First-principles data

W<sub>2</sub>Al<sub>3</sub> (I4/mmm) was studied in PBEsol (remark: without LO-TO splitting), where its maximum zone-center phonon frequency (no LO-TO splitting) equals 356 cm-1.
TlAcF<sub>6</sub> (R-3) (temperature: 300) was studied in PET-OMat, anharmonic (SCPH) (on a structure that the potential relaxed and DFT didn't), where its lowest static phonon frequency in the supercell at 300 K (SCPH, machine-learned potential) equals -13 cm-1, its lowest static phonon frequency among unit-cell-doubling modes at 300 K from SCPH using a machine-learning interatomic potential equals 26 cm-1, its static frequency of the lowest Γ-point optical phonon, if polar, at 300 K from SCPH with a machine-learned potential equals 65 cm-1 and its degree of anharmonicity σ at 300 K from SCPH with a machine-learning potential equals 0.35.
Within r2SCAN, Fe<sub>3</sub>Rh<sub>7</sub> (Cmmm) is found to have a highest magnetic moment on any atom of 3.34 μB, a magnetic polarization J of 0.33 T, a spin polarization ratio at the Fermi energy (absolute value) of 7 % and a ferromagnetic stabilization energy relative to the lowest competing magnetic order of -13.2 meV per magnetic atom.
Ti (P6/mmm) (at 12 GPa) was studied in PBE, where its average volume per atom equals 15.6 Å³/atom. Measurements on Ti (P63/mmc) at ambient pressure find a volume of 17.64 Å³/atom (diffraction).